First-principles data

DFT (LDA) run on CaZn intermetallic (#221) finished: density of states within about 0.2 eV of the Fermi level = 0.668 states/eV per atom, mean Fermi velocity = 6.012 10⁵ m/s
BLYP run on ZnCu5 (P4/mmm) finished: density of states within about 0.2 eV of the Fermi level = 0.288 states/eV per atom
SCAN run on CaMgZn (I4mm) finished: density of states within about 0.2 eV of the Fermi level = 0.492 states/eV per atom, mean Fermi velocity = 6.633 10⁵ m/s
DFT-HSE06 run on Mn3Sn intermetallic (#223) (remark: not the ground state) finished: density of states within about 0.2 eV of the Fermi level = 0.401 states/eV per atom, spin polarisation near the Fermi level = -13.21 %, largest spin moment on one atom = 4.091 μB [lab value: Mn3Sn (hexagonal, AB-stacked breathing kagome, P63/mmc): ordered moment 3 μB (for Mn, neutron diffraction)]
DFT (LDA) run on Ru3RhAl4 intermetallic (#65) finished: density of states within about 0.2 eV of the Fermi level = 0.631 states/eV per atom
SOGGA run on WIrCo2 intermetallic, (010) surface slab, ~9 Å thick ({10-10} of the parent hexagonal lattice), outermost Ir replaced by Rh finished: density of states within about 0.2 eV of the Fermi level = 1.097 states/eV per atom, spin polarisation near the Fermi level = -4.67 %, largest spin moment on one atom = 0.617 μB
rVV10 run on manganese disulfide (#166) finished: density of states within about 0.2 eV of the Fermi level = 0.294 states/eV per atom, mean Fermi velocity = 1.948 10⁵ m/s, spin polarisation near the Fermi level = -7.42 %, largest spin moment on one atom = 2.832 μB [lab value: MnS2 (pyrite, Pa-3): ordered moment 5 μB (for Mn)]
DFT-r2SCAN run on A15 PtTi3, sheared by +4.5% between the [001] and [110] axes finished: density of states within about 0.2 eV of the Fermi level = 1.146 states/eV per atom, energy relative to the unstrained cell = 4.811 meV/atom, shear stress = 2.386 GPa
DFT-r2SCAN run on Au2Ag8Zn intermetallic, (001) surface slab, film thickness ~12 Å, plane indexed on the ordered lattice, Mg replacing the outermost Ag atoms finished: density of states within about 0.2 eV of the Fermi level = 0.302 states/eV per atom
DFT-PBEsol run on Zr2PtPd intermetallic (#38) finished: density of states within about 0.2 eV of the Fermi level = 0.548 states/eV per atom, mean Fermi velocity = 3.498 10⁵ m/s, shear modulus (Hill average) = 47.90 GPa, Young's modulus (Hill average) = 131.1 GPa, Drude plasma energy (mean over directions) = 3.565 eV, resistivity times mean free path, ρλ (mean over directions) = 18.04 10⁻¹⁶ Ω m²
DFT-PBEsol run on SnGe2C (#160), P = 6 GPa finished: density of states within about 0.2 eV of the Fermi level = 0.084 states/eV per atom
DFT (LDA) run on Ni2AuSn4 intermetallic (#166), (11-20) biaxial strain, ε = +1.2% finished: density of states within about 0.2 eV of the Fermi level = 0.396 states/eV per atom
DFT-PBEsol run on Hf3FeIr2 intermetallic (#123) (remark: doubtful) finished: density of states within about 0.2 eV of the Fermi level = 0.702 states/eV per atom
DFT-HSE06 run on Nb2WCo5 intermetallic (#44) finished: density of states within about 0.2 eV of the Fermi level = 0.643 states/eV per atom
DFT-PBEsol run on zirconium indium carbide Zr2InC (#160) finished: density of states within about 0.2 eV of the Fermi level = 0.297 states/eV per atom, mean Fermi velocity = 5.225 10⁵ m/s
r2SCAN+SOC run on MgPdAuZn intermetallic (#216) finished: density of states within about 0.2 eV of the Fermi level = 0.300 states/eV per atom, mean Fermi velocity = 11.35 10⁵ m/s
DFT-r2SCAN run on Ir4Ni (R-3m) finished: density of states within about 0.2 eV of the Fermi level = 1.114 states/eV per atom
DFT-PBEsol run on Ti2V2Cu3 intermetallic (#156) finished: density of states within about 0.2 eV of the Fermi level = 1.346 states/eV per atom
r2SCAN+D4+SOC run on copper gallium telluride CuGa2Te4 (#121) finished: density of states within about 0.2 eV of the Fermi level = 0.449 states/eV per atom
DFT-PBEsol run on IrRhIn2 intermetallic (#123) finished: density of states within about 0.2 eV of the Fermi level = 0.433 states/eV per atom, mean Fermi velocity = 4.883 10⁵ m/s, elastic constant C11 = 294.3 GPa, elastic constant C12 = 102.9 GPa, elastic constant C13 = 164.2 GPa, elastic constant C33 = 238.0 GPa
DFT-HSE06 run on ZnPbTi4N2 (P-6m2), +1.6% biaxial strain in the (0001) plane, other dimensions held finished: density of states within about 0.2 eV of the Fermi level = 0.470 states/eV per atom, energy relative to the unstrained cell = 7.059 meV/atom, mean in-plane stress, positive in tension = 4.840 GPa
DFT-HSE06 run on Pt2Mo-type Ni2V, +3% uniaxial strain parallel to [001] finished: density of states within about 0.2 eV of the Fermi level = 0.587 states/eV per atom, mean Fermi velocity = 5.047 10⁵ m/s, energy relative to the unstrained cell = 7.044 meV/atom, uniaxial stress, positive in tension = 6.649 GPa
DFT-r2SCAN run on CoAu2PdIn (P3m1) finished: density of states within about 0.2 eV of the Fermi level = 1.036 states/eV per atom, spin polarisation near the Fermi level = -66.25 %, largest spin moment on one atom = 1.777 μB
DFT-HSE06 run on iridium aluminum germanide Ir5Al4Ge (#123), +2% uniaxial strain parallel to [110] finished: density of states within about 0.2 eV of the Fermi level = 0.198 states/eV per atom, energy relative to the unstrained cell = 4.967 meV/atom, uniaxial stress, positive in tension = 5.766 GPa
DFT-HSE06 run on RuNi8 (I4/mmm) finished: density of states within about 0.2 eV of the Fermi level = 0.315 states/eV per atom, spin polarisation near the Fermi level = -26.30 %, largest spin moment on one atom = 1.966 μB
rev-vdW-DF2 run on WIr3 intermetallic (#221) finished: density of states within about 0.2 eV of the Fermi level = 0.725 states/eV per atom, mean Fermi velocity = 4.523 10⁵ m/s
r2SCAN+SOC run on Ta2Pd3Au4 intermetallic (#12) finished: density of states within about 0.2 eV of the Fermi level = 0.396 states/eV per atom
DFT-HSE06 run on Ta6CrRu (I4/mmm), (100) surface, 11.2 Å film finished: density of states within about 0.2 eV of the Fermi level = 0.696 states/eV per atom
DFT-r2SCAN run on Cr2Ta2C3 (C2/m) finished: density of states within about 0.2 eV of the Fermi level = 0.460 states/eV per atom, shear modulus (Hill average) = 169.8 GPa, Young's modulus (Hill average) = 419.3 GPa, Poisson's ratio (Hill average) = 0.235, longitudinal speed of sound in a polycrystal = 6.670 km/s, transverse speed of sound in a polycrystal = 3.926 km/s
DFT-r2SCAN run on sodium tungsten bromide Na2WBr6 (#225) finished: density of states within about 0.2 eV of the Fermi level = 1.024 states/eV per atom
OFR2 run on 2H-tantalum disulfide, +1.2% uniaxial strain parallel to [1-100] finished: density of states within about 0.2 eV of the Fermi level = 0.801 states/eV per atom
DFT-PBEsol run on scandium platinum silicide Sc5Pt4Si (#123) (remark: doubtful) finished: density of states within about 0.2 eV of the Fermi level = 0.550 states/eV per atom